Computed values

[r2SCANh] MgV2O5 (Cmcm): volume = 12.5 Å³ per atom
[r2SCANh] Cu4HfSe4 (R3m): volume = 21.0 Å³ per atom
[r2SCAN+rVV10] Cu2HgSnTeSe3 (Cm): volume = 25.6 Å³ per atom
[r2SCAN+rVV10] Ca2LaZn2Ge2 (R-3m): volume = 26.0 Å³ per atom
[DFT-PBEsol] La2CoAg (P21/m), uniaxially strained by -1.5% along [010]: volume = 24.1 Å³ per atom
[r2SCAN+rVV10] NbNF2 (Pnma): volume = 12.8 Å³ per atom
[DFT (r2SCAN)] BaAg2GaF8 (P-1): volume = 15.0 Å³ per atom
[DFT (r2SCAN)] Tm2Cu(SO4)2(TeO3)2 (P-1): volume = 13.0 Å³ per atom; vs experiment: volume 13.17 Å³/atom (298 K, diffraction)
[DFT (r2SCAN)] InxMn1−xN (x = 0.938) (P63mc), random-alloy phase: volume = 15.3 Å³ per atom
[DFT (LDA)] CuBO2 (I-42d): volume = 7.8 Å³ per atom
[DFT (r2SCAN)] YCo3Ti2N4 (P1): volume = 11.1 Å³ per atom
[DFT (r2SCAN)] Y2Pd21Si6 (Fm-3m): volume = 15.4 Å³ per atom
[DFT-PBEsol] Sn3Si11 (I-4m2): volume = 22.7 Å³ per atom
[DFT-PBEsol] MgSc4InC2 (P-6m2): volume = 18.6 Å³ per atom
[DFT-PBEsol] Ca4AsSbO (I4mm), +1.6% (100) biaxial strain: volume = 24.3 Å³ per atom
[DFT-PBEsol] Ba6Sr2MgCa3 (Imm2), uniaxially strained by -0.75% along [100]: volume = 48.3 Å³ per atom
[r2SCAN+U] InUCl4 (C2/c): volume = 33.1 Å³ per atom
[DFT-PBEsol] TaMoRuPt (Pmmm): volume = 15.1 Å³ per atom
[hybrid DFT (HSE06)] ScV5 (Cmmm): volume = 14.7 Å³ per atom
[DFT (r2SCAN)] TiPd6Cu2 (C2/m): volume = 14.2 Å³ per atom
[SevenNet-l3i5 (machine-learned potential)] SrMg2Nb2O8 (R3m): volume = 14.4 Å³ per atom
[DFT (r2SCAN)] Ti2CuZn8 (C2/m): volume = 14.3 Å³ per atom
[Stillinger-Weber (force field)] HgCdSeTe (P-4m2), Pmm2 order with 33% unlike pairs: volume = 30.8 Å³ per atom
[r2SCAN+rVV10] C13H13NO2 (P-1): volume = 8.6 Å³ per atom
[vdW-DF-cx] CsCl-type ZrRu: volume = 17.0 Å³ per atom; vs experiment: volume 17.16 Å³/atom (diffraction)
[EAM (force field)] Pt2Ag5Au5 (Pmmm): volume = 16.4 Å³ per atom
[hybrid DFT (HSE06)] Ag2ZnHfTe4 (I-4): volume = 32.5 Å³ per atom
[r2SCAN+U] Li3FeV(PO4)2(OH)2 (P1): volume = 9.7 Å³ per atom
[DFT-PBEsol] Mo2Sn3Pb (Fmm2): volume = 20.8 Å³ per atom
[hybrid DFT (HSE06)] kesterite Ag2ZnSnTe4: volume = 32.4 Å³ per atom
[DFT (r2SCAN)] CaPa2MoO8 (Cmmm): volume = 14.3 Å³ per atom
[LAK] RbScO2 (P4/nmm): volume = 17.9 Å³ per atom; vs experiment: RbScO2 (P63/mmc): volume 14.63 Å³/atom (diffraction)